Computed values

HfHTeBr (R3m, No. 160) | r2SCAN + SOC | magnitude of the valence-band spin splitting 470 meV | magnitude of the conduction-band spin splitting 83 meV
Zr$_{9}$Mo$_{4}$Ni (P6$_{3}$/mmc, No. 194) | r2SCAN | L* 81 | CIELAB a* 1 | colour coordinate b* 2 | C* 2
CuCdVO$_{4}$ (Cmcm, No. 63) | r2SCAN | electron occupation of the 3d subshell per copper atom 9.6 | VBM-referenced center of mass of the occupied Cu 3d partial DOS -1.09 eV | electron occupation of the 4d subshell per cadmium atom 9.9 | VBM-referenced center of mass of the occupied Cd 4d partial DOS -8.39 eV | electron occupation of the 3d subshell per vanadium atom 3.0 | VBM-referenced center of mass of the occupied V 3d partial DOS -5.29 eV
Na2InBiBr6 (R3) | LDA | heat of formation -1.48 eV/atom
HfSe$_{3}$ (P2$_{1}$/m, No. 11) | r2SCAN+rVV10 | hole eff. mass (b direction) 0.30 m_0 | a-axis hole mass m$_{h}$,a 1.8 m_0 | m$_{h}$* (⊥ ab plane) 3.4 m_0; vs expt.: hole mass 1.17 m_e (along a, nano-ARPES)
Cs$_{2}$SrVI$_{6}$ (Fm$\bar{3}$m, No. 225) | HSE06 | magnitude of the largest V magnetic moment within atomic spheres 2.69 Bohr magnetons
Au$_{4}$MoTe$_{4}$ (P2$_{1}$/m, No. 11) | r2SCAN+rVV10 | cell volume per atom 24.3 Å³ per atom
LaPd4Al3 (R-3m) | PBEsol | lowest q = 0 optical phonon frequency ν$_{opt}$ (minus sign if imaginary) 76.31 cm^-1